AcUHfO6 (space group P-31c)
functional: r²SCAN+U shifted to the HSE06 gap
refractive index at long wavelengths: 1.96
electronic permittivity: 3.83
refractive index at 589 nm: 1.99
birefringence at long wavelengths: 0.119
birefringence at 589 nm: 0.129
Abbe number: 39

KCuZnF6 (space group Imma)
functional: r²SCAN shifted to the HSE06 gap
refractive index at long wavelengths: 1.66
electronic permittivity: 2.74
refractive index at 589 nm: 1.76
birefringence at long wavelengths: 0.029
birefringence at 589 nm: 0.033
onset of direct absorption at 1 per μm: 2.84 eV

Ca2SnMoO6 (space group P2_1/c)
functional: r²SCAN shifted to the HSE06 gap
refractive index at long wavelengths: 2.16
electronic permittivity: 4.65
refractive index at 589 nm: 2.17
birefringence at long wavelengths: 0.063
birefringence at 589 nm: 1.000
onset of direct absorption at 1 per μm: 1.86 eV

K3NaP2O7 (space group C222_1)
functional: r²SCAN shifted to the HSE06 gap
refractive index at long wavelengths: 1.52
electronic permittivity: 2.30
refractive index at 589 nm: 1.53
birefringence at long wavelengths: 0.010
birefringence at 589 nm: 0.010
Abbe number: 78

C14H8Mn2N12W (space group P-1)
functional: r²SCAN+rVV10 shifted to the HSE06 gap
refractive index at long wavelengths: 1.81
electronic permittivity: 3.26
refractive index at 589 nm: 1.86
birefringence at long wavelengths: 0.130
birefringence at 589 nm: 0.138
Abbe number: 19

Zr2ON2 (space group P1)
functional: r²SCAN shifted to the HSE06 gap
refractive index at long wavelengths: 2.58
electronic permittivity: 6.63
refractive index at 589 nm: 2.71
birefringence at long wavelengths: 0.033
birefringence at 589 nm: 0.040
Abbe number: 15

elpasolite Cs2KScCl6 (space group Fm-3m)
functional: r²SCAN+rVV10 shifted to the HSE06 gap
refractive index at long wavelengths: 1.66
electronic permittivity: 2.76
refractive index at 589 nm: 1.69
Abbe number: 40
onset of direct absorption at 1 per μm: 5.90 eV
calculated onset above band gap: 0.19 eV

Rb2CrCl2F4 (space group I4/mmm)
functional: r²SCAN+U shifted to the HSE06 gap
refractive index at long wavelengths: 1.64
electronic permittivity: 2.69
refractive index at 589 nm: 1.67
birefringence at long wavelengths: 0.099
birefringence at 589 nm: 0.118
onset of direct absorption at 1 per μm: 4.93 eV

BaSr3Si2 (space group Pmc21)
functional: r²SCAN shifted to the HSE06 gap
refractive index at long wavelengths: 3.64
electronic permittivity: 13.3
refractive index at 589 nm: 4.08
birefringence at long wavelengths: 0.112
birefringence at 589 nm: 0.445
onset of direct absorption at 1 per μm: 0.57 eV

CuFeICl3 (space group P1)
functional: r²SCAN+U+rVV10 shifted to the HSE06 gap
refractive index at long wavelengths: 2.22
electronic permittivity: 4.92
refractive index at 589 nm: 3.44
birefringence at long wavelengths: 0.230
birefringence at 589 nm: 1.015
onset of direct absorption at 1 per μm: 2.09 eV

Gd2PuO6 (space group Immm)
functional: r²SCAN shifted to the HSE06 gap
refractive index at long wavelengths: 2.56
electronic permittivity: 6.58
refractive index at 589 nm: 3.04
birefringence at long wavelengths: 0.148
birefringence at 589 nm: 0.701
onset of direct absorption at 1 per μm: 1.66 eV

tetragonal BFO
functional: r²SCAN+U shifted to the HSE06 gap
refractive index at long wavelengths: 2.37
electronic permittivity: 5.62
refractive index at 589 nm: 2.48
birefringence at long wavelengths: 0.055
birefringence at 589 nm: 0.061
Abbe number: 16
experiment: BiFeO3 (R3c): refractive index = 2.91 (at 1550 nm, 298 K, polycrystalline film, spectroscopic ellipsometry); BiFeO3 (R3c): size of the birefringence = 0.34 (at 550 nm, optically negative, 297 K, retardation measured on an oblique cut)

UOIBr (space group Pc)
functional: r²SCAN+rVV10 shifted to the HSE06 gap
refractive index at long wavelengths: 2.37
electronic permittivity: 5.64
refractive index at 589 nm: 2.82
birefringence at long wavelengths: 0.202
birefringence at 589 nm: 0.722
onset of direct absorption at 1 per μm: 1.83 eV

PdSnS (space group Pca2_1)
functional: r²SCAN shifted to the HSE06 gap
refractive index at long wavelengths: 4.64
electronic permittivity: 21.5
refractive index at 589 nm: 4.99
birefringence at long wavelengths: 0.160
birefringence at 589 nm: 0.488
onset of direct absorption at 1 per μm: 0.85 eV

GdTa7O19 (space group P-6c2)
functional: r²SCAN shifted to the HSE06 gap
refractive index at long wavelengths: 2.16
electronic permittivity: 4.64
refractive index at 589 nm: 2.21
birefringence at long wavelengths: 0.061
birefringence at 589 nm: 0.072
Abbe number: 29

antifluorite magnesium stannide
functional: r²SCAN shifted to the HSE06 gap
refractive index at long wavelengths: 3.93
electronic permittivity: 15.4
refractive index at 589 nm: 6.39
onset of direct absorption at 1 per μm: 2.05 eV
calculated onset above band gap: 1.85 eV
onset of direct absorption at 10 per μm: 2.05 eV
experiment: refractive index = 4.2 (at 550 nm, approximate value), electronic permittivity = 16.4 (near-infrared refractive index)

BaMnAsF (space group P4/nmm)
functional: r²SCAN shifted to the HSE06 gap
refractive index at long wavelengths: 2.58
electronic permittivity: 6.66
refractive index at 589 nm: 2.95
birefringence at long wavelengths: 0.292
birefringence at 589 nm: 0.503
onset of direct absorption at 1 per μm: 1.88 eV

RbGaUBr6 (space group P-31c)
functional: r²SCAN+U shifted to the HSE06 gap
refractive index at long wavelengths: 1.80
electronic permittivity: 3.24
refractive index at 589 nm: 1.86
birefringence at long wavelengths: 0.062
birefringence at 589 nm: 0.086
onset of direct absorption at 1 per μm: 2.65 eV

Rb2AgAsS4 (space group P-1)
functional: r²SCAN+rVV10 shifted to the HSE06 gap
refractive index at long wavelengths: 2.12
electronic permittivity: 4.50
refractive index at 589 nm: 2.24
birefringence at long wavelengths: 0.080
birefringence at 589 nm: 0.114
onset of direct absorption at 1 per μm: 2.83 eV

AgRuF6 (space group R-3)
functional: r²SCAN shifted to the HSE06 gap
refractive index at long wavelengths: 2.08
electronic permittivity: 4.33
refractive index at 589 nm: 4.18
birefringence at long wavelengths: 0.128
birefringence at 589 nm: 1.271
onset of direct absorption at 1 per μm: 2.01 eV

TlHgI (space group P4/nmm)
functional: r²SCAN+rVV10 shifted to the HSE06 gap
refractive index at long wavelengths: 3.01
electronic permittivity: 9.07
refractive index at 589 nm: 3.88
birefringence at long wavelengths: 0.071
birefringence at 589 nm: 0.402
onset of direct absorption at 1 per μm: 2.02 eV

VO (space group Pmmn)
functional: r²SCAN+U shifted to the HSE06 gap
refractive index at long wavelengths: 2.29
electronic permittivity: 5.25
refractive index at 589 nm: 2.38
birefringence at long wavelengths: 0.098
birefringence at 589 nm: 0.116
Abbe number: 20

CaSc2SiN4 (space group Cmcm)
functional: r²SCAN shifted to the HSE06 gap
refractive index at long wavelengths: 2.43
electronic permittivity: 5.93
refractive index at 589 nm: 2.56
birefringence at long wavelengths: 0.116
birefringence at 589 nm: 0.153
onset of direct absorption at 1 per μm: 2.77 eV

Cs4Pd(PO4)2 (space group P-1)
functional: r²SCAN shifted to the HSE06 gap
refractive index at long wavelengths: 1.65
electronic permittivity: 2.73
refractive index at 589 nm: 1.67
birefringence at long wavelengths: 0.123
birefringence at 589 nm: 0.143
Abbe number: 41

Li4CrSiO6 (space group C2)
functional: r²SCAN+U shifted to the HSE06 gap
refractive index at long wavelengths: 1.96
electronic permittivity: 3.85
refractive index at 589 nm: 2.06
birefringence at long wavelengths: 0.189
birefringence at 589 nm: 0.275
onset of direct absorption at 1 per μm: 2.44 eV

PbCuTe2O7 (space group Pbcm)
functional: r²SCAN shifted to the HSE06 gap
refractive index at long wavelengths: 2.10
electronic permittivity: 4.40
refractive index at 589 nm: 2.16
birefringence at long wavelengths: 0.154
birefringence at 589 nm: 0.198
Abbe number: 22

brannerite-type copper metavanadate (space group C2/m)
functional: r²SCAN shifted to the HSE06 gap
refractive index at long wavelengths: 2.31
electronic permittivity: 5.35
refractive index at 589 nm: 2.41
birefringence at long wavelengths: 0.226
birefringence at 589 nm: 0.258
Abbe number: 18

Rb3AgI2 (space group I4/mmm)
functional: r²SCAN+rVV10 shifted to the HSE06 gap
refractive index at long wavelengths: 1.92
electronic permittivity: 3.70
refractive index at 589 nm: 2.31
birefringence at long wavelengths: 0.060
birefringence at 589 nm: 0.391
onset of direct absorption at 1 per μm: 2.25 eV

NaGaSiO4 (space group P6_3)
functional: r²SCAN shifted to the HSE06 gap
refractive index at long wavelengths: 1.58
electronic permittivity: 2.49
refractive index at 589 nm: 1.59
birefringence at long wavelengths: 0.017
birefringence at 589 nm: 0.017
Abbe number: 63

SrF4 (space group C2/m)
functional: r²SCAN shifted to the HSE06 gap
refractive index at long wavelengths: 1.84
electronic permittivity: 3.38
refractive index at 589 nm: 1.97
birefringence at long wavelengths: 1.079
birefringence at 589 nm: 1.360
onset of direct absorption at 1 per μm: 3.79 eV

Sr4CaF10 (space group I4/m)
functional: r²SCAN shifted to the HSE06 gap
refractive index at long wavelengths: 1.46
electronic permittivity: 2.13
refractive index at 589 nm: 1.47
birefringence at long wavelengths: 0.000
birefringence at 589 nm: 0.000
Abbe number: 110

tetragonal SrZrO3 (space group I4/mcm)
functional: r²SCAN shifted to the HSE06 gap
refractive index at long wavelengths: 1.98
electronic permittivity: 3.94
refractive index at 589 nm: 2.02
birefringence at long wavelengths: 0.019
birefringence at 589 nm: 0.020
Abbe number: 38